DFT results

non-crystalline SiAlBON (27.2 at.% Si, 10.4 at.% Al, 2.4 at.% B, 33 at.% O and 27 at.% N) | r2SCAN+rVV10 (remark: a learned potential made the glass) | longitudinal acoustic (LA) sound velocity v_LA 8.22 km/s | transverse sound velocity 4.68 km/s
Ga5Gd3O12 (space group Ia-3d) | LDA | speed of sound for longitudinal waves 6.34 km/s | transverse sound velocity 3.41 km/s | Debye temperature 503 K; vs observed: longitudinal speed of sound = 6.393 km/s (garnet, single crystal, 298 K, Hill average of single-crystal constants, adiabatic, ultrasonic pulse), transverse speed of sound = 3.529 km/s (garnet, single crystal, 298 K, Hill average of single-crystal constants, adiabatic, ultrasonic pulse), Debye temperature = 520 K
chalcopyrite As2CdSn | r2SCAN+rVV10 | speed of sound for longitudinal waves 4.02 km/s | transverse sound velocity 2.12 km/s | Debye temperature 230 K; vs observed: transverse speed of sound = 2.06 km/s, Debye temperature = 228 K (chalcopyrite, ceramic, calorimetric, heat capacity)
A15 V3Ir (space group Pm-3n) | r2SCAN+D4 | speed of sound for longitudinal waves 6.43 km/s | transverse sound velocity 3.57 km/s | Debye temperature 497 K; vs observed: Debye temperature = 460 K (A15)